hexagonal Ga3ZnCa2 [P6/mmm]
functional: r²SCAN
V/N: 21 Å3/atom

tetragonal Al3ZnCuSb4 [P-42m]
functional: r²SCAN
V/N: 26 Å3/atom

hcp Y [P63/mmc]
functional: GGA-PBEsol
V/N: 31 Å3/atom
lab value: volume 33.79 Å³/atom (diffraction)

rhombohedral Ir5Eu2P2 [R-3m]
functional: r²SCAN
V/N: 17 Å3/atom

tetragonal Li2N3Cl [P-4m2]
functional: GGA-PBE
V/N: 17 Å3/atom

LiLuW2O8 [Cmm2], no spin
functional: r²SCAN
V/N: 12 Å3/atom

monoclinic PbO4H4 [Pc]
functional: r²SCAN+rVV10
V/N: 9 Å3/atom

monoclinic Ir2BiSbS2 [P21]
functional: r²SCAN+rVV10
V/N: 19 Å3/atom

ferroelectric NbLiO3, at 8 GPa
functional: GGA-PBE
V/N: 10 Å3/atom
lab value: NbLiO3 (R3c) at ambient pressure: volume 10.62 Å³/atom (293 K, diffraction)

tetragonal BaO2, -1.2% biaxial strain in the (001) plane
functional: GGA-PBEsol
V/N: 16 Å3/atom
lab value: unstrained BaO2 (I4/mmm): volume 16.52 Å³/atom (diffraction)

tetragonal MgCd2S2Se [I-4m2]
functional: PET-MAD-S 1.6 (machine-learned potential)
V/N: 25 Å3/atom

Au2Al3Ga [Pn-3m]
functional: PET-OMAD-S (machine-learned potential)
V/N: 18 Å3/atom

orthorhombic AlIrLu [Pnma]
functional: r²SCAN
V/N: 18 Å3/atom

hexagonal close-packed Re, at 8 GPa
functional: GGA-PBEsol
V/N: 14 Å3/atom
lab value: Re (P63/mmc) at ambient pressure: volume 14.71 Å³/atom (diffraction)

cubic Au5Ca [F-43m]
functional: r²SCAN
V/N: 20 Å3/atom

BaPb(CO3)2 [Pmm2]
functional: r²SCAN
V/N: 13 Å3/atom

wurtzite BAs
functional: PET-OMat-S (machine-learned potential)
V/N: 14 Å3/atom
lab value: BAs (F-43m): volume 13.63 Å³/atom (diffraction)

cubic IrZrP [F-43m]
functional: r²SCAN
V/N: 18 Å3/atom

monoclinic VLiCl3 [C2/m]
functional: r²SCAN+U+rVV10
V/N: 21 Å3/atom

trigonal Ir2Ba2Li2O9 [P-3m1]
functional: r²SCAN
V/N: 13 Å3/atom

hexagonal WC [P-6m2], +2% biaxial strain in the (0001) plane
functional: SevenNet-0 (machine-learned potential)
V/N: 11 Å3/atom
lab value: unstrained WC (P-6m2): volume 10.38 Å³/atom (300 K, diffraction)

Hg2Ge [Fm-3m]
functional: GGA-PBE
V/N: 26 Å3/atom

orthorhombic FeKF4 [Cmcm]
functional: r²SCAN+U
V/N: 15 Å3/atom
lab value: FeKF4 (Pmn21): volume 15.11 Å³/atom (diffraction)

hexagonal Sn3Pt2Sc3 [P63/mcm]
functional: r²SCAN
V/N: 20 Å3/atom